Computed values

## LaCuS2 [R-3m]
MACE-MPA-0 (machine-learned potential) results
mean atomic volume: 30.3 Å³ per atom
lab value: LaCuS2 (P21/c): volume 20.70 Å³/atom (diffraction)

## GaSe with 10^16.55 beryllium dopant atoms per cubic centimetre, synthesized at 550 °C with the anion share set to 1
VASP (PBEsol with hybrid band edges) results
log₁₀ of the valence-band hole concentration in cm⁻³: 13.67
compensating charge density (log10 of the value in cm⁻³): 16.15
thermodynamic supersaturation: 0.134 eV

## LiMgF3 [Cmcm]
DFT (r2SCAN) results
theoretical density: 3.02 g/cc
cohesive energy (E_coh): 4.67 eV per atom

## rhombohedral NaNCO [R3m], ε_biax = +2.4% in the (0001) plane
WC results
mean atomic volume: 14.9 Å³ per atom
lab value: unstrained NaNCO (R3m): volume 13.93 Å³/atom (diffraction)

## trigonal PbGaSnH [P3m1]
MACE-MPA-0 (machine-learned potential) results
remark: without LO-TO splitting
highest phonon wavenumber at q = 0 (without LO–TO splitting): 1265 cm^-1

## BiTeCl [P63mc]
r2SCAN+D4 results
highest ²⁰⁹Bi NQR frequency: 1.10 MHz

## orthorhombic ScMn6GaPb5 [Pmm2]
DFT (r2SCAN) results
theoretical density: 8.59 g/cc
formation energy with respect to competing phases: 93 meV atom⁻¹
cohesive energy (E_coh): 3.14 eV per atom
N(E_F): 0.66 per eV per atom

## tetragonal GeO2, ε_biax = -0.75% in the (001) plane
DFT (PBEsol) results
arithmetic mean of the Voigt and Reuss shear moduli: 133.8 GPa
modulus of elasticity (Hill average): 339.2 GPa
elastic stiffness coefficient c11: 308.9 GPa
elastic stiffness coefficient c12: 193.8 GPa
elastic stiffness coefficient c13: 176.6 GPa
lab value: unstrained GeO2 (P42/mnm): C11 337.2 GPa (single crystal, ultrasonics), C13 187.4 GPa (single crystal, ultrasonics); unstrained GeO2 (rutile structure, P42/mnm): C12 188.2 GPa (298 K); unstrained GeO2 (rutile, P42/mnm): shear modulus 150.9 GPa (293 K, Hill average of single-crystal elastic constants, ultrasonic pulse); unstrained GeO2 (tetragonal, P42/mnm): Young's modulus 378 GPa (isotropic average)

## ZrSCl [P3m1]
r2SCAN+rVV10 results
theoretical density: 3.96 g/cc
formation energy with respect to competing phases: 171 meV atom⁻¹
cohesive energy (E_coh): 5.27 eV per atom
N(E_F): 0.61 per eV per atom

## rhombohedral GaAl3N4 [R-3m]
DFT-LDA results
calculated electronic band gap: 2.90 eV
lab value: Al0.75Ga0.25N (alloy, wurtzite, P63mc): band gap 5.25 eV (film, 300 K, deep-UV photoluminescence)

## monoclinic CuFeF6 [P2_1/c]
DFT (r2SCAN) results
theoretical density: 4.07 g/cc
cohesive energy (E_coh): 3.87 eV per atom

## tetragonal VSb2 [I4/mcm]
DFT-LDA results
theoretical density: 8.55 g/cc
N(E_F): 0.89 per eV per atom

## tetragonal CdZnTe2 [P-4m2]
MS2 results
harmonic mean of the directional hole effective masses: 0.198 m₀

## orthorhombic NdOsSi [Pnma]
DFT (r2SCAN) results
theoretical density: 10.62 g/cc
formation energy with respect to competing phases: 92 meV atom⁻¹
N(E_F): 0.72 per eV per atom

## Rb2AsP2 [Fmmm]
DFT (r2SCAN) results
maximum eigenvalue of the hole effective-mass tensor: 1.667 m₀
splitting between the top two valence bands at the VBM: 1.07 eV
complexity factor N_v*K* for electrons: 2.0

## Mo2Se3Te [P3m1]
PBE+D3(BJ) results
remark: doubtful
static dielectric constant: 16.4

## triclinic Mg2B2O5
r2SCAN+rVV10 results
magnetization M: 0.00 μB per atom

## Gd2ZrC2Cl [P-3m1]
DFT (r2SCAN) results
⟨γ⟩_Wulff: 0.86 J m⁻²
flatness of the equilibrium crystal shape: 2.01
elongation ratio of the Wulff shape: 1
E_f of a 5 nm nanoparticle: -1.006 eV per atom

## BaSr [Pm-3m]
DFT (r2SCAN) results
degree of current spin polarization (negative when minority-spin dominated): 0.0 %

## monoclinic HfTiNb2Si4 [Pm]
PET-OMat-S (machine-learned potential) results
arithmetic mean of the Voigt and Reuss shear moduli: 105.0 GPa
modulus of elasticity (Hill average): 260.4 GPa
ν_VRH: 0.240
speed of sound (longitudinal, polycrystalline): 6.664 km s⁻¹
polycrystalline transverse sound velocity: 3.896 km s⁻¹
Debye temperature from elastic wave velocities: 513.2 K

## RbTl4Br5 [Cmcm]
rev-vdW-DF2 results
ΔH_f: -1.03 eV per atom

## PrMn2As3O12 [P2]
DFT (r2SCAN) results
mean atomic volume: 11.4 Å³ per atom

## cubic Rb2TaNbO6 [Fm-3m], same cell size and shape as K2TaNbO6
WC results
remark: doubtful
harmonic mean of the directional hole effective masses: 1.395 m₀

## rhombohedral Ge2Te3I4 [R-3m]
r2SCAN+D4 results
ΔH_f: -0.17 eV per atom